compound  symmetry  case  functional  remark  result  experiment
bcc K(100)/hexagonal ZnO(10-10) stack  -  -  r2SCAN+rVV10  this method failed a lab check: work of separation  work of separation 0.845 J/m²  -
ordered PbZr₀.₂₅Ti₀.₇₅O₃  I4mm  oxygen-site nitrogen, 8d site (0.25, 0, 0.82)  DD-RSH-CAM  further charges may be stable  E(+1/-1) - E_VBM 1.14 eV; E_CBM - E(+1/-1) 2.76 eV  -
C₃H₃InO₆  P6₃  hydrogen interstitial, assuming phase equilibrium with the bulk decomposition products  r2SCAN+rVV10 with HSE06 band edges  -  formation energy in the +1 charge state with the Fermi level at the valence band maximum -2.15 eV; formation energy in the -1 charge state with the Fermi level at the valence band maximum 5.60 eV  -
Rb₂HPO₄·2H₂O  P2₁/c  -  r2SCAN  -  conduction-band density-of-states effective mass 0.49 m_0; conduction band effective density of states N_c at room temperature 8.6e+18 per cm³; energy separation between the two lowest conduction bands 0.72 eV; hole effective mass m_h* 46 m_0; valence band DOS mass 22 m_0; N_v at room temperature 2.5e+21 per cm³  -
TiNi6Sn  P4/mmm  -  r2SCAN  -  reflectance at a wavelength of 450 nm 60 %; reflectance at a wavelength of 550 nm 62 %; reflectance at a wavelength of 633 nm 65 %; reflectance at a wavelength of 650 nm 66 %  -
KV(SO4)2  R-3  -  r2SCAN+U  -  compression modulus 27 GPa  -
C13H18N2O2S  P-1  -  r2SCAN+rVV10  -  conduction-band density-of-states effective mass 3.7 m_0; conduction band effective density of states N_c at room temperature 1.8e+20 per cm³; energy separation between the two lowest conduction bands 0.03 eV; hole effective mass m_h* 8.4 m_0; valence band DOS mass 9.1 m_0; N_v at room temperature 6.9e+20 per cm³  -
CuBiTiS₄  Imma  lattice parameters set to CuBiHfS₄ values  PET-OMat-S (machine-learned potential)  -  lowest ω_opt(Γ) (< 0 if imaginary) -110.6 1/cm  -
Cs4GeSe4  P42/nmc  -  r2SCAN+rVV10  -  conduction-band density-of-states effective mass 1.6 m_0; conduction band effective density of states N_c at room temperature 5.1e+19 per cm³; energy separation between the two lowest conduction bands 0.00 eV; hole effective mass m_h* 2.7 m_0; valence band DOS mass 5.3 m_0; N_v at room temperature 3e+20 per cm³  -
ordered Ba₀.₅Ca₀.₅Te  R-3m  -  r2SCAN+rVV10  -  V/N 37.3 Å³ per atom  -
BiInTa₂O₈  P-1  -  Meep, on r2SCAN+rVV10 with the gap of HSE06  -  flat-lens zone efficiency at λ = 633 nm 43.7 %  -
KVOCl₄  C2  -  r2SCAN+rVV10  -  mean net atomic charge of K from Bader analysis 0.87 e; mean net atomic charge of V from Bader analysis 2.08 e; mean net atomic charge of O from Bader analysis -0.75 e; mean net atomic charge of Cl from Bader analysis -0.55 e  -
CuC₂N₂S₂  P-1  -  TASK  not the ground state  maximum local spin moment 0.514 μB  ordered moment = 0.3 μB (triclinic chain structure, for Cu, 1.4 K, powder neutron diffraction)
HfRh₆SiP₃  P-6  -  r2SCAN  -  mean net atomic charge of Hf from Bader analysis 1.93 e; mean net atomic charge of Rh from Bader analysis -0.36 e; mean net atomic charge of Si from Bader analysis 0.71 e; mean net atomic charge of P from Bader analysis -0.17 e  -
Hf₂Au₂Al  Cmmm  -  r2SCAN  -  reflectance at a wavelength of 450 nm 48 %; reflectance at a wavelength of 550 nm 51 %; reflectance at a wavelength of 633 nm 51 %; reflectance at a wavelength of 650 nm 52 %  -
Cs₂Rb₃InCl₆  C2/m  -  r2SCAN+rVV10  -  m*_h,b 5.5 m_0; hole eff. mass (8° from c) 10 m_0; hole effective mass at 8° from the a* axis 30 m_0  -
Y₃Pt₂Ni  P2₁/m  neutral platinum antisite on the nickel site, 24-atom supercell, referenced to the pure elements  r2SCAN  -  defect formation enthalpy ΔH_f -1.88 eV  -
orthorhombic AgGaS₂  -  -  r2SCAN  -  spontaneous polarization P_s 60.0 μC/cm²; barrier height for polarisation switching, upper bound 185 meV per atom; upper bound to the double-well depth of the polar distortion 185 meV per atom; upper bound on the ideal switching field 44.9 MV/cm; excess energy of the non-polar reference phase over the polar crystal 185 meV per atom  -
TaC2H6TeCl5  Cmc21  -  r2SCAN+rVV10  -  effective mass of electrons along the crystallographic c axis 3.5 m_0; electron effective mass along the a axis 24 m_0  -
NbW₈  I4/mmm  -  MACE-MPA-0 (machine-learned potential)  -  compression modulus 351 GPa  -
TeSeO  P2₁/m  n-type conduction  HSE06 + spin-orbit coupling  -  maximum power factor per unit relaxation time (PF/τ) for Seebeck magnitudes ≥ 100 μV/K at room temperature 9.8 ×10¹⁰ W/(m K² s); maximum power factor per unit relaxation time (PF/τ) for Seebeck magnitudes ≥ 100 μV/K at 600 K 32 ×10¹⁰ W/(m K² s)  -
Ag₅Au₄Sn  C2/m  -  r2SCAN  -  absorptive part of the interband relative permittivity at 0.5 eV 98; absorptive part of the interband relative permittivity at 0.75 eV 51; absorptive part of the interband relative permittivity at 1 eV 33; absorptive part of the interband relative permittivity at 1.25 eV 22; absorptive part of the interband relative permittivity at 1.5 eV 12; absorptive part of the interband relative permittivity at 2 eV 8.6  -
CoRh3Pt2  C2/m  -  r2SCAN  -  Fermi-level density of states 1.17 per eV per atom  -
glassy Hf₃₀.₃Si₅.₄O₅₀.₂N₁₄.₁  -  -  r2SCAN+rVV10  a learned potential made the glass; this method failed its lab check; its conductivities tend to be low  Allen-Feldman thermal conductivity at room temperature 0.763 W m-1 K-1; D_th at room temperature 0.317 mm²/s  -
Sc2CSe  R-3m  -  r2SCAN  -  orbital-resolved DOS at E_F for Sc 3d (eV⁻¹ per Sc atom) 0.062; orbital-resolved DOS at E_F for C 2p (eV⁻¹ per C atom) 0.029; orbital-resolved DOS at E_F for Se 4p (eV⁻¹ per Se atom) 0.043  -
Sr₄FeO₆  C2/c  -  r2SCAN  -  largest site-resolved magnetic moment 3.11 μB; volume magnetization μ_0M 0.00 T; ferromagnetic stabilization energy relative to the lowest competing magnetic order -2 meV per magnetic atom  -
(311) Ta₂NbRu₃ surface  Pmma  -  r2SCAN  -  vacuum work function 4.49 eV  -
KV3O6(SeO3)2  P63  -  r2SCAN  -  electric field gradient (EFG) V_zz at potassium nuclei 0.81 ×10²¹ V/m²; K-site field-gradient asymmetry parameter 0.00; absolute value of the nuclear quadrupole coupling constant of potassium 1.19 MHz; position of the highest-frequency peak in the potassium NQR spectrum 0.594 MHz; electric field gradient (EFG) V_zz at vanadium nuclei -5.85 ×10²¹ V/m²; V-site field-gradient asymmetry parameter 0.67  -
BaRhGe  P4/nmm  -  r2SCAN+rVV10  -  single-crystal elastic constant C11 100 GPa; single-crystal elastic constant C12 33.3 GPa; single-crystal elastic constant C13 14.8 GPa; single-crystal elastic constant C33 28.3 GPa; single-crystal elastic constant C44 9.5 GPa; single-crystal elastic constant C66 54.5 GPa  -
ZrS₂  R-3m  sulfur monovacancy, 6c (0, 0, 0.21)  r2SCAN+rVV10 with HSE06 band edges  further charges may be stable  E(+2/+1) - E_VBM 1.50 eV; E_CBM - E(+2/+1) 0.13 eV  -
C₁₀H₈N₄O₃S  P2₁  -  r2SCAN+rVV10  -  mean net atomic charge of C from Bader analysis 0.41 e; mean net atomic charge of H from Bader analysis 0.17 e; mean net atomic charge of O from Bader analysis -1.33 e; mean net atomic charge of N from Bader analysis -1.04 e; mean net atomic charge of S from Bader analysis 2.68 e  -
(100) In₂AlAs₂Sb surface  I-4m2  6.5 Å thin film  r2SCAN  -  surface EA 4.60 eV  -